First-principles data

With PBEsol, we obtain for YAgTe2 [P-421m] an average volume per atom of 28.2 Å³ per atom.
With r2SCAN, we obtain for Mo2Ti2C3 [C2/m, #12] a r2SCAN London penetration depth λL in the clean limit, including any SOC correction of 57 nm, a clean-limit coherence length of 2574 nm, a λ⟨ω²⟩ (r2SCAN, with any SOC correction) of 715 meV² and a logarithmic moment ω_log of the Eliashberg spectral function at the r2SCAN level, after any spin-orbit correction of 32.3 meV.
Calculations on Ca2FeWO6 [P-1] with r2SCAN+U yield a per-atom electron population of the occupied Fe(3d) states of 6.1, a centre of gravity of the occupied Fe 3d states with respect to the top of the valence band of -3.52 eV, a per-atom electron population of the occupied W(5d) states of 3.0, a centre of gravity of the occupied W 5d states with respect to the top of the valence band of -6.16 eV, a per-atom electron population of the occupied O(2p) states of 5.1 and a centre of gravity of the occupied O 2p states with respect to the top of the valence band of -4.19 eV.
With PBEsol, we obtain for GaMo6Ge [Pm-3, #200] an average volume per atom of 14.8 Å³ per atom.
Calculations on GdH2Br [R-3m] with r2SCAN+rVV10 yield a stiffness matrix element C11 of 133 GPa, a stiffness matrix element C12 of 32.3 GPa, a stiffness matrix element C13 of 8.7 GPa, a stiffness matrix element C33 of 43.9 GPa, a stiffness matrix element C44 of 10.1 GPa and a stiffness matrix element C14 of -2.9 GPa.
With r2SCAN, we obtain for Co11Ti2 [R-3m, #166] a maximum on-site magnetic moment of 1.98 Bohr magnetons, a saturation magnetization of 1.25 T and a magnitude of the spin polarisation P at the Fermi energy of 48 %.
Calculations on CuAsF7 [Imma, #74] with r2SCAN+U yield a ΔHf of -2.16 eV/atom.
With r2SCAN shifted to the HSE06 gap, we obtain for Ag8TiS6 [Pna21] a refractive index n (λ → ∞) of 2.86, a high-frequency dielectric constant ε∞ of 8.18, a refractive index at 589 nm of 3.37, an optical birefringence (λ → ∞) of 0.014, a Δn at 589 nm of 0.123 and a photon energy at which the direct absorption coefficient reaches 1 μm⁻¹ of 1.76 eV.
With r2SCAN, we obtain for Al3TaTi2 [Cmmm, #65] a ħω_p (intraband, unscreened) of 5.03 eV, a smallest principal Drude plasma energy ħω_p of 4.80 eV, a lowest plasmon energy ħω_pl of 17.34 eV, a plasmonic quality factor −ε1/ε2 at 633 nm of 0.05, an opaque-surface solar absorptance α_sol of 41 % and a T_lum (film thickness 10 nm) of 27 %.
With evGW@r2SCAN, we obtain for FeSr2AsO6 [I4/m, #87] (spins antiparallel between neighbouring (101) planes) a calculated energy gap of 4.70 eV.
Calculations on electrons in Zn2SnS4 [I-42m] with HSE06 with spin–orbit coupling yield a max. power factor/τ (Seebeck magnitude ≥ 100 μV/K, T = 300 K) of 2.1 ×10¹⁰ W/(m K² s), a max. power factor/τ (Seebeck magnitude ≥ 100 μV/K, T = 600 K) of 5.5 ×10¹⁰ W/(m K² s) and a max. power factor/τ (Seebeck magnitude ≥ 100 μV/K, T = 900 K) of 13 ×10¹⁰ W/(m K² s).
Calculations on F-43m VFeSb(110) on Ima2 Sr2In2O5(100) with r2SCAN+rVV10 with HSE06 band edges yield a barrier height for holes going from the film to the substrate of -0.0147 eV.
Calculations on L21 AlCu2Ti (+1% (110) biaxial strain) with HSE06 yield a lowest optical-branch frequency at the BZ center (negative for an imaginary mode) of 137.5 1/cm.
In the lab, Ta2O5 (Amm2) shows a band gap of 4.0 eV (powder, diffuse reflectance). Calculations on tantala [Pnma, #62] with HSE06 yield a calculated minimum vertical gap between the valence and conduction bands of 4.88 eV.
Calculations on PbSrCl4 [P4/mmm, #123] with PBEsol yield a total (electronic + ionic) dielectric constant of 17.3.
In experiments on Bi2Mg2Yb (P-3m1), the bulk modulus is 37.6 GPa (synchrotron XRD in a diamond anvil cell). With r2SCAN+rVV10, we obtain for Bi2Mg2Yb [P-3m1, #164] a shear modulus of elasticity of 27.4 GPa, a Young's modulus of elasticity of 67.6 GPa, a Poisson's ratio σ of 0.23, a ρ of 7.27 g/cm3, an inverse volume compressibility of 41.9 GPa and a universal anisotropy index A^U of 0.18.
When CuAlS2 (chalcopyrite, I-42d) is measured, the band gap is 3.5 eV. Calculations on copper aluminum disulfide [Pna21, #33] with HSE06 yield a calculated minimum vertical gap between the valence and conduction bands of 3.36 eV.
With r2SCAN+D4, we obtain for a two-dimensional structure of aluminum thiophosphate [C2/m, #12] (N = 3 layers) a harmonic average of the effective mass of holes over crystal directions of 1.024 m_e.
Calculations on Ru2Rh [Cm] with r2SCAN yield a calculated energy gap of 0.00 eV.
With r2SCAN+rVV10, we obtain for HgTl2GeCl6 [P-1, #2] an E above hull of 64 meV per atom, an E_coh of 2.75 eV/atom, a ρ of 5.45 g/cm3 and a formation enthalpy with spin-orbit coupling of -0.973 eV/atom.
Calculations on behierite (tantalum borate) (temperature: 300, grain: 1000) with r2SCAN yield a lattice thermal conductivity along the c axis at room temperature (BTE, r2SCAN) of 52.11 W m⁻¹ K⁻¹.
With r2SCAN, we obtain for Au2Pd5Mo [I4/mmm, #139] a ΔHf of -0.07 eV/atom.
With r2SCAN with spin–orbit coupling, we obtain for holes in Ba2Al2O5 [Imma] a S (600 K, doping 1e+18 cm⁻³) of 769 μV/K, a S (600 K, doping 1e+19 cm⁻³) of 570 μV/K, a S (600 K, doping 1e+20 cm⁻³) of 374 μV/K and a S (600 K, doping 1e+21 cm⁻³) of 189 μV/K.
Calculations on ThCe3Cs3Se8 [R-3m, #166] with r2SCAN+rVV10 yield an E above hull of 11 meV per atom, an E_coh of 4.90 eV/atom, a ρ of 5.03 g/cm3 and a formation enthalpy with spin-orbit coupling of -2.014 eV/atom.
Calculations on VIn2O5 [Pna21, #33] with r2SCAN+U yield a mean net atomic charge of In from Bader analysis of 1.97 e, a mean net atomic charge of V from Bader analysis of 2.22 e and a mean net atomic charge of O from Bader analysis of -1.23 e.
With r2SCAN, we obtain for Pb4FeSb6S14 [P21/c] a total magnetic moment per atom of 0.00 μB/atom.
With r2SCAN, we obtain for Al2CaSb2O7 [R32, #155] a mean Ca Bader volume of 13.1 Å^3, a mean Al Bader volume of 3.5 Å^3, a mean Sb Bader volume of 21.5 Å^3 and a mean O Bader volume of 17.0 Å^3.
With r2SCAN+rVV10, we obtain for C16H8Ag2F6N2O4 [C2/c, #15] a K/G of 3.00, a P-wave velocity VP of 3.20 km/s, a sound velocity vT (shear mode) of 1.54 km/s, a mean sound velocity vm of 1.73 km/s, a Debye temp. of 233 K and a minimum phonon thermal conductivity of 0.72 W m⁻¹ K⁻¹.
With r2SCAN+rVV10, we obtain for Y6PtSb2 [P-62m] a Sb-site Vzz of -2.79 ×10²¹ V/m², a η of the EFG at Sb of 0.00, an absolute value of the nuclear quadrupole coupling constant of antimony of 36.6 MHz and a Sb NQR frequency ν_NQR (highest line) of 11.0 MHz.
With r2SCAN, we obtain for Ni3TaTi [C2/m, #12] an absolute value of the nuclear quadrupole coupling constant of tantalum of 603 MHz and a Ta NQR frequency ν_NQR (highest line) of 123 MHz.
Experimentally, MoO3 (Pnma) has a surface ionisation energy of 9.5 eV. Calculations on the (010) surface of molybdenum(VI) oxide [Pc, #7] (top layer O, then half a plane of O and O, from the bulk band edges) with r2SCAN+rVV10 yield a valence band maximum below the vacuum level of 9.08 eV.
Calculations on the (100) surface of MgAlO(PO4) [P21/c] (ending in Mg over O) with r2SCAN yield a surface energy per unit area of 1.27 J m⁻².